{"formula": "HfCoO3", "sg": "P63mc, #186", "xc": "r2SCAN+U", "heat of formation [eV per atom]": -2.72}
{"formula": "Bi2AuCa", "sg": "P4/nmm, #129", "xc": "r2SCAN+rVV10", "heat of formation [eV per atom]": -0.50}
{"formula": "Bi2Sb2Te3", "sg": "R-3m, #166", "xc": "r2SCAN+rVV10", "heat of formation [eV per atom]": -0.18}
{"formula": "barium hexafluorostannate", "sg": "R-3m, #166", "xc": "PET-MAD-S 1.6 (machine-learned potential)", "heat of formation [eV per atom]": -3.39}
{"formula": "ScCu2Ge2", "sg": "P4/nmm", "xc": "r2SCAN", "heat of formation [eV per atom]": -0.36}
{"formula": "B1 manganous oxide", "xc": "PBE0", "heat of formation [eV per atom]": -1.91, "observed": "formation enthalpy -90.8 kcal/mol (298 K)"}
{"formula": "strontium iron niobate", "sg": "Fm-3m, #225", "xc": "HSE06", "remark": "not the ground state", "heat of formation [eV per atom]": -2.74}
{"formula": "GGG", "sg": "P-3m1, #164", "xc": "r2SCAN", "heat of formation [eV per atom]": -2.60}
{"formula": "Sn4Ni3", "sg": "C2/m, #12", "xc": "r2SCAN", "heat of formation [eV per atom]": -0.17, "observed": "formation enthalpy -177.3 kJ/mol"}
{"formula": "FeMn2NaO6", "sg": "C2/m, #12", "xc": "PBE0", "heat of formation [eV per atom]": -1.75}
{"formula": "dysprosium monophosphide", "sg": "Fm-3m, #225", "xc": "r2SCAN", "heat of formation [eV per atom]": -1.88}
{"formula": "BAl3P3As", "sg": "Pm", "xc": "LDA", "heat of formation [eV per atom]": -0.36}
{"formula": "KRbBr2F2", "sg": "Cmcm, #63", "xc": "optB88-vdW", "heat of formation [eV per atom]": -2.24}
{"formula": "Mn3Pd2PtNi6", "sg": "C2/m", "xc": "PBEsol", "heat of formation [eV per atom]": -0.12}
{"formula": "TlBO2", "sg": "P41", "xc": "r2SCAN", "heat of formation [eV per atom]": -1.97}
{"formula": "Sn2TiSc3N2", "sg": "P3m1, #156", "xc": "RPA@r2SCAN", "heat of formation [eV per atom]": -1.27}